When Sc<sub>4</sub>CuC<sub>2</sub>Sb (P-6m2) is calculated with r2SCAN, the ħω_p (intraband, unscreened) is 4.03 eV, the lowest unscreened intraband plasma energy over electric-field directions is 1.07 eV, the lowest volume plasmon energy E<sub>p</sub> is 13.28 eV, the solar absorptance of an opaque sample is 48 %, the daylight transmission at 10 nm thickness is 28 % and the width of the energy range where the principal components of Re ε differ in sign is 0.00 eV. We ran r2SCAN on SrZr(BO<sub>3</sub>)<sub>2</sub> (R-3) (at 600 K) and found that its cubic force at classical thermal amplitudes (% of harmonic) is 20, its % of heat-carrying phonon scattering from 4ph processes is 18 and its percent of lattice heat conduction due to interband phonon tunneling is 19. We ran r2SCAN on stannite-type Cu<sub>2</sub>ZnSiTe<sub>4</sub> and found that its elastic shear modulus is 28 GPa and its Young's modulus (Y) is 72 GPa. When a-Hf<sub>4</sub>Fe is calculated with r2SCAN (remark: a learned potential made the glass), the material density is 12.8 g/cc. We ran r²SCAN+rVV10 on Cmcm HfGe<sub>2</sub>(010) grown on Pa-3 CuS<sub>2</sub>(100) and found that its W<sub>sep</sub> is 2.25 J/m², its shortest film–substrate distance is 2.41 angstrom and its ΔΦ (HfGe<sub>2</sub> relative to CuS<sub>2</sub>) is -0.83 eV. We ran HSEsol on YVO4 (I41/amd) (remark: without LO-TO splitting) and found that its highest-frequency Γ mode without LO–TO splitting is 954 cm^-1. In experiments on YVO4 (I41/amd), the highest zone-centre phonon is 891.1 cm⁻¹ (Raman). When a (331) slab of Fe<sub>2</sub>Cd (Fd-3m) is calculated with r2SCAN, the work function is 3.98 eV. When SrNiScSe<sub>3</sub> (Cmcm) is calculated with r2SCAN, the minimum nickel–selenium bond distance d<sub>min</sub> is 2.40 angstrom, the minimum scandium–selenium bond distance d<sub>min</sub> is 2.72 angstrom and the minimum strontium–selenium bond distance d<sub>min</sub> is 3.09 angstrom. When Sr<sub>2</sub>TbInS<sub>5</sub> (Cmc2<sub>1</sub>) is calculated with r²SCAN shifted to the HSE06 gap (remark: 4f levels left out), the direct absorption onset at α = 1 μm⁻¹ is 2.95 eV, the calculated E<sub>onset</sub> − E<sub>g</sub> is 0.15 eV, the direct absorption onset at α = 10 μm⁻¹ is 3.80 eV, the 589 nm absorption coefficient due to k-conserving transitions is 0.00 per μm and the ideal solar cell efficiency for a 0.5 μm thick absorber with direct absorption only is 5.2 %. We ran r2SCAN on Sc<sub>8</sub>NiAu<sub>2</sub> (C2/m) and found that its zz component of the Ni electric-field-gradient tensor in its principal axis system is 2.56 ×10²¹ V/m², its asymmetry parameter η of the Ni EFG tensor is 0.64, its absolute value of eQV_zz/h at the nickel nucleus is 10.0 MHz and its highest-frequency Ni NQR line is 5.34 MHz. When Ba<sub>4</sub>ZrTi<sub>3</sub>O<sub>12</sub> (I4mm) is calculated with r2SCAN, the largest electronic linear electro-optic coefficient r^el is 1.19 pm/V. When BaAg<sub>9</sub>Zn<sub>3</sub> (C2/m) is calculated with r2SCAN, the K<sub>0</sub> is 77 GPa.